formula	space group	system	theory	remark	result	experiment
RuAgO4	I41/a	-	DFT-r2SCAN	-	constant-volume heat capacity (Cv, 50 K) 37.2 J/(mol K); constant-volume heat capacity (Cv, 100 K) 69.6 J/(mol K); constant-volume heat capacity (Cv, 200 K) 102.0 J/(mol K); constant-volume heat capacity (Cv, 298 K) 118.8 J/(mol K); constant-volume heat capacity (Cv, 600 K) 138.6 J/(mol K); constant-volume heat capacity (Cv, 1000 K) 145.2 J/(mol K)	-
NbHfAsP	P63mc	fixed HfZrAsP cell	PBEsol+DMFT	-	Sommerfeld constant 4.856 mJ/(mol K²)	-
Ga2AuNi2	P4/mbm	-	DFT-r2SCAN	-	energy above hull (E_hull) 69 meV per atom; atomisation energy per atom 3.93 eV atom⁻¹; DOS at EF 0.40 per eV per atom; γ_band 4.75 mJ/(mol K²); density ρ 11.29 g/cm³; energy of formation including the spin-orbit interaction -0.258 eV atom⁻¹	-
Ag3Sn with iron occupying 4 out of 18 silver sites and bismuth occupying 1 out of 6 tin sites	-	-	DFT-r2SCAN	it fails the test of stability	relative volume of formation -5.45 %; energy of formation ΔEf 0.122 eV/atom; reaction energy for formation from competing phases 0.13 eV/atom	-
IrZrMgSc	F-43m	-	DFT-r2SCAN	-	energy above hull (E_hull) 95 meV per atom; atomisation energy per atom 5.17 eV atom⁻¹; DOS at EF 0.18 per eV per atom; γ_band 1.68 mJ/(mol K²); density ρ 7.79 g/cm³; energy of formation including the spin-orbit interaction -0.537 eV atom⁻¹	-
Hf5ZnIn4	P4/mmm	-	DFT-r2SCAN	-	energy above hull (E_hull) 19 meV per atom; atomisation energy per atom 4.53 eV atom⁻¹; DOS at EF 0.58 per eV per atom; γ_band 13.7 mJ/(mol K²); density ρ 11.42 g/cm³; energy of formation including the spin-orbit interaction -0.243 eV atom⁻¹	-
Zr3RuZn2	P4/mmm	-	PBEsol+DMFT	-	Sommerfeld constant 5.202 mJ/(mol K²)	-
BiNi9Mn2	P4/mmm	-	DFT-r2SCAN	-	energy above hull (E_hull) 87 meV per atom; atomisation energy per atom 4.27 eV atom⁻¹; DOS at EF 0.54 per eV per atom; γ_band 15.2 mJ/(mol K²); density ρ 9.75 g/cm³; energy of formation including the spin-orbit interaction -0.033 eV atom⁻¹	-
ZnAuCa	Pnma	-	DFT-r2SCAN	-	energy above hull (E_hull) 0.0 meV per atom; atomisation energy per atom 2.99 eV atom⁻¹; DOS at EF 0.52 per eV per atom; γ_band 3.69 mJ/(mol K²); density ρ 7.93 g/cm³; energy of formation including the spin-orbit interaction -0.677 eV atom⁻¹	-
MgAgAs-type PtLuSb	-	-	DFT-r2SCAN	-	phonon entropy at 50 K 15.9 J/(mol K); phonon entropy at 100 K 48.0 J/(mol K); phonon entropy at 200 K 93.3 J/(mol K); phonon entropy at 298 K 121.8 J/(mol K); phonon entropy at 600 K 173.4 J/(mol K); phonon entropy at 1000 K 211.5 J/(mol K)	-
BaBOF3	P21/c	-	DFT-r2SCAN	-	phonon entropy at 50 K 13.2 J/(mol K); phonon entropy at 100 K 41.4 J/(mol K); phonon entropy at 200 K 91.2 J/(mol K); phonon entropy at 298 K 130.8 J/(mol K); phonon entropy at 600 K 215.4 J/(mol K); phonon entropy at 1000 K 286.2 J/(mol K)	-
rock-salt InP	Fm-3m	-	DFT-PBEsol	-	directionally averaged linear coefficient of thermal expansion (CTE) at 300 K 17.75 ×10⁻⁶ K⁻¹; average Grüneisen parameter at 300 K 2.275; constant-pressure heat capacity at 300 K 50.14 J/(mol K); entropy at 298.15 K 74.18 J/(mol K)	InP (F-43m): Grüneisen parameter = 0.6 (high-temperature value, thermal expansion), heat capacity = 45.4 J/(mol K) (298.15 K, evaluated compilation), standard entropy = 59.8 J/(mol K) (298.15 K, evaluated compilation); InP (sphalerite, F-43m): linear thermal expansion coefficient = 4.6 10⁻⁶/K (300 K)
tialite (aluminum titanate) (Al2TiO5)	-	-	harmonic phonons in HSE06 (as a correction to r2SCAN's)	-	first phononic band gap edge ratio ω_top/ω_bottom from HSE06 (1 when there is no gap) 1; E_ZPE from HSE06 phonons 85.4 meV per atom; lattice vibrational entropy at 298 K from HSE06 harmonic phonons 104.0 J/(mol K); HSE06 harmonic constant-volume heat capacity CV at 298 K 133.6 J/(mol K)	standard entropy = 109.6 J/(mol K) (rhomb, 298 K), heat capacity = 136.4 J/(mol K) (298 K)
niobium monoxide (NbO)	Pm-3m	-	PBEsol+DMFT	-	Sommerfeld constant 2.644 mJ/(mol K²)	Sommerfeld coefficient = 2.48 mJ/(mol K²) (ordered defect NaCl)
Fe17Gd2N3	R-3m	-	DFT-r2SCAN	-	energy above hull (E_hull) 92 meV per atom; atomisation energy per atom 4.89 eV atom⁻¹; DOS at EF 0.40 per eV per atom; γ_band 20.7 mJ/(mol K²); density ρ 7.85 g/cm³	-
IrNiFeMo	I-4m2	-	DFT-r2SCAN	-	energy above hull (E_hull) 87 meV per atom; atomisation energy per atom 5.65 eV atom⁻¹; DOS at EF 0.56 per eV per atom; γ_band 5.28 mJ/(mol K²); density ρ 12.84 g/cm³; energy of formation including the spin-orbit interaction -0.136 eV atom⁻¹	-